Calculated properties

Formula & Symmetry & System & Theory & Remark & Result & lab value \\
\hline
SnCuRuMg & F$\bar{4}$3m & - & r²SCAN & metallic, and in good metals electrons carry most of the heat & electronic thermal conductivity LσT at 300 K (Wiedemann–Franz) 46 W m⁻¹ K⁻¹; ratio of bulk modulus to shear modulus 3.71; compressional wave velocity 4.72 km/s; transverse wave speed c$_{T}$ 2.10 km/s; average sound speed v$_{avg}$ 2.37 km/s; T$_{Debye}$ 283 K; minimum phonon thermal conductivity 0.80 W m⁻¹ K⁻¹ & - \\
Pd$_{2}$YSi$_{2}$ & I4/mmm & - & r²SCAN & metallic, and in good metals electrons carry most of the heat & electronic thermal conductivity LσT at 300 K (Wiedemann–Franz) 52 W m⁻¹ K⁻¹; ratio of bulk modulus to shear modulus 2.38; compressional wave velocity 5.62 km/s; transverse wave speed c$_{T}$ 2.91 km/s; average sound speed v$_{avg}$ 3.26 km/s; T$_{Debye}$ 378 K; minimum phonon thermal conductivity 0.96 W m⁻¹ K⁻¹ & - \\
Sc$_{4}$SeS$_{3}$ & P6$_{3}$/mmc & - & r²SCAN & metallic, and in good metals electrons carry most of the heat & electronic thermal conductivity LσT at 300 K (Wiedemann–Franz) 13 W m⁻¹ K⁻¹; ratio of bulk modulus to shear modulus 1.71; compressional wave velocity 6.71 km/s; transverse wave speed c$_{T}$ 3.85 km/s; average sound speed v$_{avg}$ 4.28 km/s; T$_{Debye}$ 483 K; minimum phonon thermal conductivity 1.2 W m⁻¹ K⁻¹ & - \\
AlNb$_{4}$C$_{3}$ MAX phase & - & - & r²SCAN & metallic, and in good metals electrons carry most of the heat & electronic thermal conductivity LσT at 300 K (Wiedemann–Franz) 17 W m⁻¹ K⁻¹; ratio of bulk modulus to shear modulus 1.47; compressional wave velocity 7.88 km/s; transverse wave speed c$_{T}$ 4.70 km/s; average sound speed v$_{avg}$ 5.20 km/s; T$_{Debye}$ 659 K; minimum phonon thermal conductivity 1.7 W m⁻¹ K⁻¹ & longitudinal speed of sound 7700 m/s (approximate, highly textured sample), transverse speed of sound 4270 m/s (413 MAX phase) \\
B2 RuTi & - & 300 K & r²SCAN & metallic, and in good metals electrons carry most of the heat; the lattice part leaves out scattering by electrons, so may be too high & electronic thermal conductivity LσT at 300 K (Wiedemann–Franz) 140 W m⁻¹ K⁻¹; lattice thermal conductivity (k$_{L}$) 74 W m⁻¹ K⁻¹; isotopically pure κ$_{ph}$ 120 W m⁻¹ K⁻¹; κ$_{ph}$ with boundary scattering for 100 nm grains 44 W m⁻¹ K⁻¹; thermal diffusivity of the lattice 28 mm²/s; isochoric heat capacity per unit volume 2.61 MJ/(m³ K); anharmonic linewidth/frequency (heat-capacity-weighted, %) 0.15 & - \\
Sn$_{3}$Pd$_{2}$NiLa$_{3}$ & P$\bar{6}$2m & - & r²SCAN & metallic, and in good metals electrons carry most of the heat & electronic thermal conductivity LσT at 300 K (Wiedemann–Franz) 17 W m⁻¹ K⁻¹; ratio of bulk modulus to shear modulus 2.06; compressional wave velocity 4.17 km/s; transverse wave speed c$_{T}$ 2.27 km/s; average sound speed v$_{avg}$ 2.53 km/s; T$_{Debye}$ 263 K; minimum phonon thermal conductivity 0.59 W m⁻¹ K⁻¹ & - \\
RhPt2Al4 & R-3m & - & r²SCAN & metallic, and in good metals electrons carry most of the heat & electronic thermal conductivity LσT at 300 K (Wiedemann–Franz) 160 W m⁻¹ K⁻¹; ratio of bulk modulus to shear modulus 1.86; compressional wave velocity 5.68 km/s; transverse wave speed c$_{T}$ 3.18 km/s; average sound speed v$_{avg}$ 3.54 km/s; T$_{Debye}$ 426 K; minimum phonon thermal conductivity 1.1 W m⁻¹ K⁻¹ & - \\
SnPd$_{6}$Nb & P4/mmm & - & r²SCAN & metallic, and in good metals electrons carry most of the heat & electronic thermal conductivity LσT at 300 K (Wiedemann–Franz) 20 W m⁻¹ K⁻¹; ratio of bulk modulus to shear modulus 2.55; compressional wave velocity 4.99 km/s; transverse wave speed c$_{T}$ 2.53 km/s; average sound speed v$_{avg}$ 2.84 km/s; T$_{Debye}$ 338 K; minimum phonon thermal conductivity 0.89 W m⁻¹ K⁻¹ & - \\
AuCu$_{5}$Pt$_{2}$ & I4/mmm & - & r²SCAN & metallic, and in good metals electrons carry most of the heat & electronic thermal conductivity LσT at 300 K (Wiedemann–Franz) 230 W m⁻¹ K⁻¹; ratio of bulk modulus to shear modulus 3.14; compressional wave velocity 4.35 km/s; transverse wave speed c$_{T}$ 2.06 km/s; average sound speed v$_{avg}$ 2.32 km/s; T$_{Debye}$ 291 K; minimum phonon thermal conductivity 0.84 W m⁻¹ K⁻¹ & - \\
Sc5SbSe4 & Immm & - & r²SCAN & metallic, and in good metals electrons carry most of the heat & electronic thermal conductivity LσT at 300 K (Wiedemann–Franz) 13 W m⁻¹ K⁻¹; ratio of bulk modulus to shear modulus 1.87; compressional wave velocity 5.26 km/s; transverse wave speed c$_{T}$ 2.94 km/s; average sound speed v$_{avg}$ 3.27 km/s; T$_{Debye}$ 351 K; minimum phonon thermal conductivity 0.80 W m⁻¹ K⁻¹ & - \\
GaInRh$_{4}$Sc$_{2}$ & P4/mmm & - & r²SCAN & metallic, and in good metals electrons carry most of the heat & electronic thermal conductivity LσT at 300 K (Wiedemann–Franz) 80 W m⁻¹ K⁻¹; ratio of bulk modulus to shear modulus 2.04; compressional wave velocity 5.59 km/s; transverse wave speed c$_{T}$ 3.04 km/s; average sound speed v$_{avg}$ 3.40 km/s; T$_{Debye}$ 405 K; minimum phonon thermal conductivity 1.0 W m⁻¹ K⁻¹ & - \\
Zn$_{2}$BaGe$_{2}$ & I4/mmm & - & r²SCAN & metallic, and in good metals electrons carry most of the heat & electronic thermal conductivity LσT at 300 K (Wiedemann–Franz) 18 W m⁻¹ K⁻¹; ratio of bulk modulus to shear modulus 1.51; compressional wave velocity 4.19 km/s; transverse wave speed c$_{T}$ 2.49 km/s; average sound speed v$_{avg}$ 2.75 km/s; T$_{Debye}$ 294 K; minimum phonon thermal conductivity 0.66 W m⁻¹ K⁻¹ & - \\
Ru & R-3m & - & r²SCAN & metallic, and in good metals electrons carry most of the heat & electronic thermal conductivity LσT at 300 K (Wiedemann–Franz) 63 W m⁻¹ K⁻¹; ratio of bulk modulus to shear modulus 1.69; compressional wave velocity 6.96 km/s; transverse wave speed c$_{T}$ 4.00 km/s; average sound speed v$_{avg}$ 4.45 km/s; T$_{Debye}$ 555 K; minimum phonon thermal conductivity 1.5 W m⁻¹ K⁻¹ & Ru (P63/mmc): longitudinal speed of sound 6.75 km/s (single crystal); Ru (hcp, P63/mmc): transverse speed of sound 3740 m/s; Ru (hexagonal, P63/mmc): Debye temperature 600 K \\
D88 Zr$_{5}$Si$_{3}$ & - & 300 K & r²SCAN & metallic, and in good metals electrons carry most of the heat; the lattice part leaves out scattering by electrons, so may be too high & electronic thermal conductivity LσT at 300 K (Wiedemann–Franz) 19 W m⁻¹ K⁻¹; lattice thermal conductivity (k$_{L}$) 14 W m⁻¹ K⁻¹; isotopically pure κ$_{ph}$ 15 W m⁻¹ K⁻¹; κ$_{ph}$ with boundary scattering for 100 nm grains 6.6 W m⁻¹ K⁻¹; thermal diffusivity of the lattice 7.0 mm²/s; isochoric heat capacity per unit volume 1.95 MJ/(m³ K); anharmonic linewidth/frequency (heat-capacity-weighted, %) 0.76 & thermal conductivity 12.1 W/(m K) (293 K) \\
SnScY & P4/nmm & - & r²SCAN & metallic, and in good metals electrons carry most of the heat & electronic thermal conductivity LσT at 300 K (Wiedemann–Franz) 13 W m⁻¹ K⁻¹; ratio of bulk modulus to shear modulus 1.51; compressional wave velocity 4.94 km/s; transverse wave speed c$_{T}$ 2.93 km/s; average sound speed v$_{avg}$ 3.24 km/s; T$_{Debye}$ 324 K; minimum phonon thermal conductivity 0.68 W m⁻¹ K⁻¹ & - \\
Ti3WRu2 & P4/mmm & - & r²SCAN & metallic, and in good metals electrons carry most of the heat & electronic thermal conductivity LσT at 300 K (Wiedemann–Franz) 65 W m⁻¹ K⁻¹; ratio of bulk modulus to shear modulus 2.25; compressional wave velocity 5.97 km/s; transverse wave speed c$_{T}$ 3.15 km/s; average sound speed v$_{avg}$ 3.53 km/s; T$_{Debye}$ 427 K; minimum phonon thermal conductivity 1.1 W m⁻¹ K⁻¹ & - \\